Pt8PdCu2 [C2/m] by PET-OMAD-S (machine-learned potential) => V/N 14 Å3/atom
AcVO4 [P2_1/c] by r²SCAN => V/N 15 Å3/atom
YZrPt [P4/nmm] by AM05 => V/N 24 Å3/atom
MgPdAuSn [F-43m] by r²SCAN => V/N 18 Å3/atom
SrCoIrGe2 [I-4m2] by r²SCAN => V/N 18 Å3/atom
Sc6Co2Ru3 [Immm] by r²SCAN => V/N 17 Å3/atom
MnP4O12 [C2/c] by r2SCAN+U => V/N 12 Å3/atom
Li2CdSnTe4 [I-42m] by MACE-MPA-0 (machine-learned potential) => V/N 34 Å3/atom
Yb2AgRu3Si4 [C222] by r²SCAN => V/N 17 Å3/atom
CsNa2TaSe3O [Cm] by PBEsol => V/N 28 Å3/atom
Pd6SbTe2 [I4mm] by r²SCAN => V/N 19 Å3/atom
Ce2ReC2 [Pnma] by r²SCAN => V/N 17 Å3/atom
MnHf2TaN5 [C2/m] by r²SCAN => V/N 13 Å3/atom
AgAuCl6 [C2/m] by r2SCAN+rVV10 => V/N 27 Å3/atom
In0.867Bi0.133N [P6_3mc], substitutionally disordered alloy by r²SCAN (remark: The cell didn't keep the structure that is given, since its atoms moved up to 1.4 Å from their sites, so its values are those of a distorted form) => V/N 16 Å3/atom
ordered AlP0.4Sb0.6 [I-4m2] by LDA => V/N 25 Å3/atom
W6AgSe8 [R-3] by HSE06 => V/N 21 Å3/atom
ScWGe2 [Pnnm] by r²SCAN => V/N 17 Å3/atom
FePt2 [P63/mmc] by r²SCAN => V/N 15 Å3/atom
Ni2Pd5Pt2 [C2/m] by r²SCAN => V/N 14 Å3/atom
HfNi6Ge [P-6m2] by SCAN+rVV10 => V/N 12 Å3/atom
ordered RbO2I0.5Cl0.5 [C2/m] by MACE-MPA-0 (machine-learned potential) => V/N 23 Å3/atom
ordered Sr0.5Ca0.5Br2 [P2/m] by r2SCAN+rVV10 => V/N 34 Å3/atom
ordered MgS0.25Se0.5Te0.25 [I-42m] by PBEsol => V/N 27 Å3/atom
CuAu-ordered CuInS2 [P-4m2], +1% biaxial strain in the (100) plane by MACE-MPA-0 (machine-learned potential) => V/N 22 Å3/atom; vs experimental value: unstrained CuInS2 (I-42d): volume = 21.20 Å³/atom (diffraction)
D03 LaMg3 by r²SCAN => V/N 26 Å3/atom; vs experimental value: volume = 26.29 Å³/atom (diffraction)
A15 Cr3Pt [Pm-3n], at 4.5 GPa by r2SCAN+SOC => V/N 12 Å3/atom; vs experimental value: Cr3Pt (Pm-3n) at ambient pressure: volume = 13.08 Å³/atom (diffraction)
TaSn3SSe7 [Pm] by r2SCAN+D3(BJ) => V/N 26 Å3/atom
NbIr3 [Pm-3m] by vdW-DF-cx => V/N 15 Å3/atom; vs experimental value: volume = 14.72 Å³/atom (diffraction)
nickelboussingaultite ((NH4)2Ni(SO4)2·6H2O) by r2SCAN+U+rVV10 => V/N 8 Å3/atom; vs experimental value: volume = 8.77 Å³/atom (diffraction)
chalcopyrite BeGeAs2 by r²SCAN => V/N 20 Å3/atom
HfPd12Sn3 [P4/mmm] by r²SCAN => V/N 16 Å3/atom